| formula | symmetry | system | functional | remark | result | measured |
|---|---|---|---|---|---|---|
| Ba2AgGe | P21/m, No. 11 | - | r²SCAN | - | mean Bader basin volume V_Bader of Ba 32.8 Å³; mean Bader basin volume V_Bader of Ag 35.2 Å³; mean Bader basin volume V_Bader of Ge 39.6 Å³ | - |
| Nb3Co8Zn | R3m, No. 160 | - | r²SCAN | - | mean atomic volume 12.7 Å³ per atom | - |
| CsLiUBr6 | P-31c, No. 163 | - | r2SCAN+U shifted to the HSE06 gap | - | long-wavelength limit of the optical refractive index n∞ 1.70; optical dielectric constant 2.88; n(589 nm) 1.73; double refraction at long wavelengths 0.010; birefringence at a wavelength of 589 nm 0.014; Abbe no. 26 | - |
| Ti3Mo2Co | P4/mmm, No. 123 | - | r²SCAN | - | formation energy per atom -0.14 eV/atom | - |
| C7H13N3O5 | P21, No. 4 | - | r2SCAN+rVV10 shifted to the HSE06 gap | - | refractive index n for 589 nm light polarised normal to (001) 1.56; index of refraction for b-polarized light (589 nm) 1.61; refractive index along the a axis at 589 nm 1.76 | - |
| Li2In2GeSe6 | Cc | - | r2SCAN+rVV10 | - | shear elastic modulus 15.9 GPa; Young's modulus of elasticity 39.8 GPa; Poisson's ratio (μ) 0.26; ρ_calc 4.63 g/cc; bulk modulus under hydrostatic loading 26.7 GPa; universal elastic anisotropy index 0.34 | density 4.642 g/cm³ (monoclinic, X-ray density) |
| Ba2ScRuAsO3 | P4/nmm | - | r2SCAN+rVV10 | - | ρ_calc 6.34 g/cc; energy above the convex hull of competing phases -47 meV/atom; E_coh 6.00 eV/atom; Fermi-level density of states 0.09 per eV per atom | - |
| Mg2SnGeN4 | I-42m, No. 121 | - | r²SCAN | - | shear elastic modulus 78 GPa; Young's modulus of elasticity 199 GPa | - |
| PdSnSe4 | P2/m, No. 10 | - | r2SCAN+rVV10 | - | real relative permittivity (n² − k²) at 633 nm 2.5; Im(ε) at 633 nm 23 | - |
| Fe3ScO6 | Ia-3 | - | r2SCAN+U | - | shear elastic modulus 81 GPa; Young's modulus of elasticity 214 GPa | - |
| brownmillerite Sr2In2O5 | Ima2 | +1.2% biaxial strain in the (100) plane | MACE-MPA-0 (machine-learned potential) | - | mean atomic volume 16.4 Å³ per atom | unstrained Sr2In2O5 (Ima2): volume 15.46 Å³/atom (diffraction) |
| Cu6MnTaS8 | P-4m2, No. 115 | - | r²SCAN | - | energy separation to the next valence band of the same spin 0.00 eV | - |
| ZnGaPO | Pca21, No. 29 | - | r2SCAN+rVV10 | - | total magnetic moment per atom 0.00 μB/atom | - |
| Nb5W2 | R-3m, No. 166 | at the lattice parameters of V5W2 | GGA-PBEsol | - | elastic stiffness coefficient c33 651.3 GPa; elastic stiffness coefficient c44 150.7 GPa; Voigt-Reuss-Hill Poisson ratio ν_VRH 0.368; aggregate compressional wave velocity VP 6.657 km/s; transverse acoustic velocity vT in polycrystalline form 3.043 km/s; Debye characteristic temperature from elastic data 426.8 K | - |
| BaZnF4 | Cmc21, No. 36 | - | vdW-DF-cx | - | cell length a 4.223 Å; b-axis lattice constant 14.501 Å; unit-cell edge length c 5.806 Å | a = 4.204, b = 14.573, c = 5.848 Å (290 K, diffraction, on the paper's own axes) |
| AgCuI2 | I-42d, No. 122 | (110) face | r2SCAN+rVV10 | perhaps lowered by a distortion | surface energy 0.19 J m-2 | - |